Mg$_3$SnSe$_4$ (I$\bar{4}$2m, No. 121) by HSE06 hybrid DFT (remark: doubtful: it includes the strain energy of another functional's geometry) → formation energy from the elements -1.1 eV atom⁻¹
Zn$_5$CdTe$_6$ (P31m, No. 157) by r2SCAN meta-GGA → volume 30 A^3/atom
AgVO3·H2O (Pnma), interstitial Ag, in the growth that favours it most by r2SCAN+rVV10 with HSE06 band edges (remark: further charges may be stable) → E$_f$(q = +1, E$_F$ = E$_{VBM}$) -1.32 eV
Cr(110) on Sr-ended SrZrO3(101) (orthorhombic perovskite structure) by r2SCAN+rVV10 → interfacial distance 2.55 Å
NbMnAl2 (Imm2) by PBEsol+DMFT → highest long-lived on-site d-electron moment in the paramagnetic (PM) phase 0.081 μ_B, max. instantaneous d moment 1.964 μ_B
Gd(NO$_3$)(OH)$_2$ (P2$_1$, No. 4) by HSE06 hybrid DFT (remark: in its own antiferromagnetic order) → total magnetic moment per atom 0.0 μB per atom
Sc$_3$CoZn (Fmmm, No. 69) by r2SCAN meta-GGA → plasma frequency ω$_p$ 2.21 eV, Fermi-surface rms average of v$_F$ 2.46 ×10⁵ m/s, product of resistivity and mean free path 27.0 ×10⁻¹⁶ Ω m², ω$_p$,min 1.63 eV, largest principal plasma frequency 2.97 eV, figure of merit ρλ along the optimal transport axis 16.7 ×10⁻¹⁶ Ω m²
PuIr$_6$Si$_4$ (P$\bar{6}$m2, No. 187) by r2SCAN meta-GGA → electronic density of states N(E$_F$) with SO coupling 0.47 per eV per atom
Sr2YCu2NiO7 (Ima2) by r2SCAN+U → energy offset ΔE to the next same-spin valence band 0.00 eV
F-43m ZnSe(100) on I-4 ZnAl2Se4(100) by r2SCAN+rVV10 with HSE06 band edges → valence band lineup (ZnSe measured from ZnAl$_2$Se$_4$) 0.450 eV, conduction band lineup (ZnSe measured from ZnAl$_2$Se$_4$) -0.437 eV
Au(111) on W-ended WC(0001) (tungsten carbide structure) by r2SCAN+rVV10 → work of separation W$_{sep}$ 4.25 J m⁻², adhesion energy W$_{ad}$ (capped at twice the metal's surface energy) 2.45 J m⁻², angle of contact 0 deg, interfacial distance 2.24 Å
CuNbF$_6$ (P4$_2$/mcm, No. 132) by HSE06 hybrid DFT → theoretical bandgap energy 2.1 eV
AuSb2 (Pa-3) by r2SCAN meta-GGA → average Bader charge of Au -0.66 e, average Bader charge of Sb 0.33 e
K$_3$ClBr$_2$ (P$\bar{3}$m1, No. 164) by r2SCAN meta-GGA → lattice parameter along the a axis 4.597 Å, unit-cell parameter c 11.27 Å, density 2.516 g/cm³, mean distance to the closest neighbouring atom 3.235 Å, min. Cl–1NN distance 3.183 Å, maximum first-shell bond length around chlorine 3.183 Å
Sr$_3$Cu$_2$IrO$_9$ (P$\bar{3}$m1, No. 164) by HSE06 hybrid DFT → theoretical direct gap E$_g$^dir 1.42 eV
Ge$_9$O$_3$N$_{10}$ (P2$_1$/m, No. 11) by r2SCAN meta-GGA → phonon thermal conductivity κ$_{ph}$ in the direction where it is highest, from the Boltzmann equation with r2SCAN at room temperature 42.62 W m-1 K-1
Sr2SiSe2S2 (P21/m), holes by HSE06 + SOC → maximum PF/τ at room temperature 20 ×10¹⁰ W/(m K² s), maximum PF/τ at 600 K 40 ×10¹⁰ W/(m K² s), maximum PF/τ at 900 K 55 ×10¹⁰ W/(m K² s)
a-Si$_{0.9}$Al$_{0.1}$O$_{1.19}$N$_{0.51}$ on top of gallium nitride by dielectric-dependent PBE0 (remark: a learned potential made the glass) → theoretical gate dielectric bandgap 7.108 eV
NaNbSe$_2$ (P6$_3$/mmc, No. 194) by r2SCAN meta-GGA → phonon free energy F$_{ph}$(50 K) 33 meV atom⁻¹, phonon free energy F$_{ph}$(100 K) 30 meV atom⁻¹, phonon free energy F$_{ph}$(200 K) 14 meV atom⁻¹, phonon free energy F$_{ph}$(298 K) -13 meV atom⁻¹, phonon free energy F$_{ph}$(600 K) -139 meV atom⁻¹, phonon free energy F$_{ph}$(1000 K) -365 meV atom⁻¹
LaPt$_3$B (P4mm, No. 99) by r2SCAN meta-GGA → PDOS(E$_F$) of lanthanum 5d orbitals per eV per atom of La 0.17, PDOS(E$_F$) of lanthanum 4f orbitals per eV per atom of La 0.020, PDOS(E$_F$) of platinum 5d orbitals per eV per atom of Pt 0.047, PDOS(E$_F$) of boron 2p orbitals per eV per atom of B 0.083
Ba$_2$WO$_5$ (Pnma, No. 62) by HSE06 hybrid DFT → theoretical bandgap energy 4.3 eV [experiment: band gap 3.9 eV (powder, UV-vis diffuse reflectance)]
YB$_4$ (yttrium tetraboride) (P4/mbm, No. 127) by r2SCAN meta-GGA → PDOS(E$_F$) of yttrium 4d orbitals per eV per atom of Y 0.24, PDOS(E$_F$) of boron 2p orbitals per eV per atom of B 0.058
1L-WSSe (S side down)/arsenic(01$\bar{1}$2) by r2SCAN+rVV10 → work of adhesion W$_{adh}$ for rigid separation 0.371 J m⁻², interlayer distance 3.213 Å, contact work function 4.437 eV, vacuum level (VL) shift due to the added sheet -0.642 eV
MgCd3S3Se (P3m1), +2.4% biaxial strain in the (0001) plane, other dimensions held by r2SCAN meta-GGA → static k value 9